Computed values

r2SCAN meta-GGA gives Nb6MoCo [I4/mmm] an intraband plasma frequency of 5.43 eV, a root mean square (RMS) electron velocity on the Fermi surface of 5.33 ×10⁵ m/s, an electrical resistivity times electron MFP of 9.72 ×10⁻¹⁶ Ω m², a lowest free-carrier plasma energy of 4.29 eV, a largest intraband plasma frequency of 5.92 eV and a best-axis ρλ of 8.35 ×10⁻¹⁶ Ω m². r2SCAN+rVV10 with HSE06 band edges predicts that a ZrS2 (0001)/As2S3 (010) heterostructure has a barrier height for holes going from the film to the substrate of -0.563 eV and a barrier height for electrons going from the substrate to the film of -1.60 eV. r2SCAN shifted to the HSE06 gap predicts that TlScSiS4 [#11] has an optical absorption edge at 1 μm⁻¹ (direct transitions only) of 3.19 eV, a calculated excess of the optical onset over the energy gap of 0.25 eV, an optical absorption edge at 10 μm⁻¹ (direct transitions only) of 3.80 eV, a direct absorption coefficient at 589 nm of 0.00 per μm and a limiting efficiency of a 0.5-micrometre-thick solar cell based on the direct absorption spectrum of 3.0 %. BLYP predicts that Y2ZrN3 [#164] has a formation energy of -1.8 eV/atom. r2SCAN meta-GGA gives SrPa2O6(0001) [#162] a surface ionization potential (IP) of 6.9 eV. r2SCAN+rVV10 with HSE06 band edges gives Im-3m Na(110) on P21/c LaVO4(001) (remark: this method failed a lab check: a barrier's change between two metals on one substrate) an n-type barrier height of 0.588 eV and a p-type barrier height of 4.53 eV. r2SCAN meta-GGA gives NaAlP2S6 [#43] (at 300 K) a lattice thermal conductivity (κ_l) along [100] of 1.2 W/mK, a lattice thermal conductivity κ_l in the b direction of 2.0 W/mK and a κ_L along c of 2.4 W/mK. r2SCAN meta-GGA gives Ag6Zn6Bi [#71] a silver 4d occupation number per atom of 9.9, an E_F-referenced center of mass of the occupied Ag 4d partial DOS of -5.13 eV, a zinc 3d occupation number per atom of 10, an E_F-referenced center of mass of the occupied Zn 3d partial DOS of -7.81 eV, a bismuth 6s occupation number per atom of 2.0 and an E_F-referenced center of mass of the occupied Bi 6s partial DOS of -11.08 eV. HSE06 hybrid DFT gives CsCO3 [#14] a calculated bandgap of 6.5 eV. r2SCAN meta-GGA gives CuAu2ZnGa [#11] a gallium 4s occupation number per atom of 1.4, an E_F-referenced center of mass of the occupied Ga 4s partial DOS of -6.77 eV, a gallium 4p occupation number per atom of 2.6 and an E_F-referenced center of mass of the occupied Ga 4p partial DOS of -4.48 eV. r2SCAN meta-GGA gives CePtCd [#189] a N_5d(E_F) of Ce in states/(eV·Ce atom) of 1.10, a N_4f(E_F) of Ce in states/(eV·Ce atom) of 1.19, a N_5d(E_F) of Pt in states/(eV·Pt atom) of 0.15 and a N_4d(E_F) of Cd in states/(eV·Cd atom) of 0.010. r2SCAN meta-GGA predicts that Nb12Pt3In [Pmmm] has a reflectance at a wavelength of 450 nm of 65 %, a reflectance at a wavelength of 550 nm of 64 %, a reflectance at a wavelength of 633 nm of 65 % and a reflectance at a wavelength of 650 nm of 66 %. HSE06 hybrid DFT gives LaPdZn [#62] (-1% uniaxial strain along [001]) a calculated bandgap of 0.0 eV. r2SCAN+rVV10 predicts that SrYTe2 [#166] has a worst-axis ρ_0λ of 30.8 ×10⁻¹⁶ Ω m². r2SCAN+rVV10 gives C18H18N2O2 [#2] a nitrogen 2p occupation number per atom of 3.9 and a N 2p-band center vs. VBM (occupied states) of -5.12 eV. r2SCAN meta-GGA predicts that Sr3Au3Ge2 [Cmcm] has a density of states at the Fermi level with spin-orbit coupling of 0.31 per eV per atom. r2SCAN+rVV10 predicts that K2Pb3Br8 [#12] has an energy above the ground-state hull of 51 meV/atom, an E_coh of 3.08 eV/atom, a mass density of 4.43 g/cm^3 and a ΔH_f (incl. SOC) of -1.243 eV/atom. r2SCAN meta-GGA gives Y2AgGa3 [Fmmm] an EFG tensor eigenvalue V_zz for Ag of 13.1 ×10²¹ V/m² and a (V_xx − V_yy)/V_zz at the Ag site of 0.03. r2SCAN meta-GGA gives ErGa3 [Pm-3m] an Im ε_inter at ħω = 0.5 eV of 61, an Im ε_inter at ħω = 0.75 eV of 25, an Im ε_inter at ħω = 1 eV of 17, an Im ε_inter at ħω = 1.25 eV of 31, an Im ε_inter at ħω = 1.5 eV of 43 and an Im ε_inter at ħω = 2 eV of 33. r2SCAN meta-GGA predicts that SrTiO3 [P63/mmc] has an energy above the ground-state hull of 47 meV/atom, an E_coh of 6.41 eV/atom and a mass density of 4.94 g/cm^3. When SrTiO3 (isometric, Pm-3m) is measured, the density is 5.13 g/cm³ (single crystal). r2SCAN meta-GGA predicts that YSc(AsO4)2 [#119] has an elastic stiffness constant C11 of 254 GPa, an elastic stiffness constant C12 of 48.8 GPa, an elastic stiffness constant C13 of 103 GPa, an elastic stiffness constant C33 of 343 GPa, an elastic stiffness constant C44 of 73.7 GPa and an elastic stiffness constant C66 of 26.3 GPa. PET-OMAD-S (machine-learned potential) gives PtF4 [#109] (+0.75% uniaxial strain along [110]) a cell volume per atom of 13 A^3/atom. Experiment gives unstrained PtF4 (Fdd2) a volume of 12.71 Å³/atom (293 K, diffraction). GGA-PBEsol gives K2LiGaF6 [Fm-3m] a lowest zone-center optical phonon frequency (negative if imaginary) of 87.03 cm⁻¹, an average high-frequency dielectric constant of 2.206, a long-wavelength index of refraction (isotropic average) of 1.485 and a signed birefringence (n_ε − n_ω) of 0.000. r2SCAN+rVV10 gives BaAu2SnS4 [#23] (at 300 K) a κ_lat of 1.2 W/mK, an isotopically pure κ_ph of 1.2 W/mK, a lattice thermal conductivity at a grain size of 100 nm of 0.93 W/mK, a lattice heat diffusivity of 0.82 mm²/s, a heat capacity at constant volume (C_v) of 1.48 MJ/(m³ K) and an anharmonic linewidth/frequency (heat-capacity-weighted, %) of 3.0.